Simulation summary

Formula; Symmetry; System; expt.; Theory; Remark; Result
triclinic Sn5O2(PO4)2; No. 2; holes in the valence band; -; r2SCAN+SOC; -; "thermopower S with 1e+18 carriers/cm³ at 300 K 592 μV/K; thermopower S with 1e+19 carriers/cm³ at 300 K 395 μV/K; thermopower S with 1e+20 carriers/cm³ at 300 K 208 μV/K; thermopower S with 1e+21 carriers/cm³ at 300 K 65 μV/K"
hexagonal CsSb4O6Br; No. 191; -; -; HSE06 hybrid DFT; -; calculated band gap 3.76 eV
rhombohedral MgCdO2; No. 166; substitutional chlorine on the oxygen site, defect formation energy minimized over growth conditions; -; r2SCAN with HSE06 band edges; further charges may be stable; E_f(q = 0, EF = E_VBM) 2.78 eV
Rb2OsF6; P-3m1; -; -; r2SCAN meta-GGA; -; "E_hull 0.0 meV/atom; crystal binding energy relative to isolated atoms 4.18 eV atom⁻¹; D_calc 5.36 g/cm³; formation enthalpy with spin-orbit coupling -2.537 eV atom⁻¹"
tetragonal K2Na4Be2O5; No. 136; potassium vacancy, defect formation energy minimized over growth conditions; -; r2SCAN with HSE06 band edges; further charges may be stable; formation energy (EF = Eg/2) 0.20 eV
CaIn2CrF6; Pmmn; -; -; r2SCAN+U; -; "m*_DOS (electrons) 0.87 m₀; conduction-band effective DOS at 300 K 2e+19 cm⁻³; ΔE to next CB (same spin) 0.00 eV; hole mass 20 m₀; m*_DOS,h 14 m₀; effective DOS Nv (T = 300 K) 1.3e+21 cm⁻³"
hexagonal ScGa3O6; No. 187; -; -; DFT (PBEsol); -; "minimum optical phonon frequency ω_min at the Γ point (imaginary modes negative) 83.94 cm^-1; average high-frequency dielectric constant 4.611; directionally averaged long-wavelength refractive index 2.147; refractive index difference ne − no -0.052"
cubic BaSrMgTeO6; No. 216; -; -; HSE06 hybrid DFT; -; calculated band gap 4.18 eV
triclinic Li2(NH3)8Te2; No. 2; -; -; r2SCAN+rVV10; -; "calculated smallest direct gap 1.88 eV; calculated band gap with SOC 1.60 eV"
orthorhombic Cs2Te3; No. 36; -; -; HSE06+SOC; -; "intrinsic thermopower at 600 K with a scattering rate proportional to the density of states -909 μV/K; intrinsic thermopower at 900 K with a scattering rate proportional to the density of states -616 μV/K"
NaYbP2O7; P21/c; -; volume = 13.67 Å³/atom (293 K, diffraction); r2SCAN meta-GGA; -; V/N 13.7 Å^3/atom
cubic BaAuP; No. 198; -; -; r2SCAN+SOC; -; "spin-orbit-induced spin splitting in the valence band 130 meV; spin splitting of the conduction band 85 meV; spin-splitting parameter α of the conduction band 1.1 eV Å"
triclinic Cs3LiTi7O16; No. 1; substitutional nitrogen on the oxygen site, site 1a: 0.45 0.33 0.58; -; DD-RSH-CAM; -; "triple donor level (3+/2+) above Ev 2.61 eV; triple donor level (3+/2+) below Ec 3.66 eV; acceptor level (0/1-) above Ev 2.79 eV; acceptor level (0/1-) below Ec 3.48 eV"
tetragonal YPd9Sn2; No. 123; -; -; r2SCAN meta-GGA; -; "CIELAB lightness L* 82; a* (CIELAB colour) -2; CIELAB b* (+ yellow, − blue) 2; C* 3"
monoclinic SrCaN; No. 12; -; -; r2SCAN+rVV10; -; "light transmittance τv of a 10 nm layer 63 %; hyperbolic bandwidth 0.91 eV; average interband dielectric loss factor ε″ over the 800–2500 nm band 0.19"
tetragonal Sc2MnPt3Si4; No. 115; -; -; r2SCAN+SOC; -; Sc orbital moment for magnetization along the a axis 0.001 μ_B
orthorhombic Sr2Ir3Ge5; No. 72; -; -; r2SCAN meta-GGA; -; "reflectivity for light of wavelength 450 nm 42 %; reflectivity for light of wavelength 550 nm 47 %; reflectivity for light of wavelength 633 nm 48 %; reflectivity for light of wavelength 650 nm 49 %"
tetragonal Ti4VMn5; No. 123; -; -; r2SCAN meta-GGA; -; "elastic stiffness C11 196 GPa; elastic stiffness C12 24.6 GPa; elastic stiffness C13 38.9 GPa; elastic stiffness C33 192 GPa; elastic stiffness C44 40.3 GPa; elastic stiffness C66 51.4 GPa"
Rb2TiO3; Cmcm; (101) surface; -; r2SCAN+rVV10; -; surface energy σ 0.63 J m⁻²
monoclinic Ba2Rh2Sn3; No. 12; -; -; r2SCAN meta-GGA; -; "unscreened intraband plasma energy 3.34 eV; lowest principal unscreened plasma frequency 2.85 eV; lowest-energy plasmon 11.38 eV; αs (opaque sample) 50 %; light transmittance τv of a 10 nm layer 32 %; hyperbolic bandwidth 0.00 eV"
cubic ErAs(100)/orthorhombic AlTaO4(010) interface; -; -; -; r2SCAN+rVV10; -; "minimum interfacial distance 2.35 Å; interface dipole (ID) 0.51 eV"
tetragonal Mg2WRh5B2; No. 127; -; -; r2SCAN meta-GGA; -; "average Mg Bader charge 1.64 e; average W Bader charge 0.74 e; average Rh Bader charge -0.79 e; average B Bader charge -0.04 e"
tetragonal Ba2Ag2TeSeF2; No. 99; -; -; r2SCAN meta-GGA; -; "elastic stiffness C11 93.0 GPa; elastic stiffness C12 26.2 GPa; elastic stiffness C13 39.3 GPa; elastic stiffness C33 55.1 GPa; elastic stiffness C44 25.3 GPa; elastic stiffness C66 18.2 GPa"
columbite-type MgV2O6; No. 60; substitutional molybdenum on the vanadium site, defect formation energy minimized over growth conditions; -; r2SCAN with HSE06 band edges; further charges may be stable; E_f(q = 0, EF = E_VBM) 0.10 eV
Si-Al-O-N glass (cation ratio Si:Al = 80:20, N/(N+O) = 0.8); -; -; -; r2SCAN+rVV10; "a learned potential made the glass; this method failed its lab check; its conductivities tend to be low"; "Allen-Feldman thermal conductivity at 300 K 1.35 W/(m K); thermal diffusivity κ/(ρc) at 300 K 0.647 mm²/s"
orthorhombic ZnZr3; No. 63; at the lattice parameters of MgZr3; -; HSE06 hybrid DFT; -; electronic DOS in a window of about ±0.2 eV centered on the Fermi energy 1.052 states/eV per atom
IrV on a-Al2O3; -; -; -; r2SCAN meta-GGA; "a learned potential made the glass; this method failed a lab check: effective work function on HfO₂"; effective work function of the metal on the dielectric 4.24 eV
orthorhombic Sr3Al2As4; No. 62; -; -; HSEsol; -; enthalpy of formation -1.11 eV atom⁻¹
rhombohedral Sc8B8N3Cl; No. 160; -; -; r2SCAN meta-GGA; -; net spin moment 0.00 μB/atom
tetragonal Nb4AgAu5; No. 123; -; -; r2SCAN meta-GGA; metallic, and in good metals electrons carry most of the heat; "bulk modulus divided by modulus of rigidity 2.86; longitudinal acoustic velocity 4.26 km/s; shear sound velocity 2.08 km/s; mean sound velocity vm 2.34 km/s; ΘD 268 K; theoretical minimum κL 0.70 W/(m K)"
monoclinic MgSiAsP; No. 9; -; -; r2SCAN meta-GGA; -; "(∂Eg/∂T)_V at 300 K -0.30 meV/K; explicit (electron-phonon) part of the zero-point shift of Eg -73 meV; electron-phonon renormalization of the band gap at 300 K (fixed lattice) -131 meV"
Y8FeSb3TeSe3; C2/m; -; -; DFT (PBEsol); -; "electronic DOS in a window of about ±0.4 eV centered on the Fermi energy 0.536 states/eV per atom; ΔH_mix relative to Y8FeSb3Te4 (R-3m) and Y8FeSb3Se4 (R-3m) 22.44 meV/atom"